First-principles data

[r2SCAN] hexagonal Sr2Sn3O8 [P6_3mc, #186]: bulk over shear modulus = 3.58, longitudinal sound speed = 5.20 km/s, transverse sound speed = 2.35 km/s, mean sound speed = 2.65 km/s, Debye temperature = 316 K, minimum lattice thermal conductivity = 0.89 W/(m K)
[r2SCAN] trigonal BaCaAg2Au2 [P-3m1, #164]: states at the Fermi level per eV per atom of its element (Ba 5d) = 0.42, states at the Fermi level per eV per atom of its element (Ca 3d) = 0.23, states at the Fermi level per eV per atom of its element (Ag 4d) = 0.021, states at the Fermi level per eV per atom of its element (Au 5d) = 0.035
[r2SCAN+rVV10 shifted to the HSE06 gap] Na3Tl3PbCl8 [R-3m]: onset of direct absorption at 1 per μm = 4.67 eV, computed onset above band gap = 0.86 eV, onset of direct absorption at 10 per μm = 4.82 eV, direct absorption at 589 nm = 0.00 per μm, efficiency of an ideal solar cell 0.5 μm thick by direct absorption = 0.0 %
[r2SCAN] orthorhombic strontium hafnate [Cmcm, #63], ε_biax = +2% in the (001) plane: static permittivity = 43 [measured: unstrained SrHfO3 (orthorhombic perovskite, Pnma): static permittivity 26.2 (300 K, parallel-plate capacitance)]
[mBEEF] tetragonal ordered Sr0.5Ca0.5Cl2 [P4/mmm, #123]: volume = 28 Å³ per atom
[r2SCAN] orthorhombic SrRh5As2 [Immm, #71]: states at the Fermi level per eV per atom of its element (Sr 4d) = 0.17, states at the Fermi level per eV per atom of its element (Rh 4d) = 0.62, states at the Fermi level per eV per atom of its element (As 4s) = 0.046, states at the Fermi level per eV per atom of its element (As 4p) = 0.21
[r2SCAN] monoclinic TiP4 [C2/c, #15]: largest spin moment within a sphere = 0.57 μB
[HSE06+SOC] cubic ordered Cd0.75Zn0.25O [P-43m, #215], p-type carriers: highest power factor over relaxation time (300 K) = 21 ×10¹⁰ W/(m K² s), highest power factor over relaxation time (600 K) = 54 ×10¹⁰ W/(m K² s), highest power factor over relaxation time (900 K) = 81 ×10¹⁰ W/(m K² s)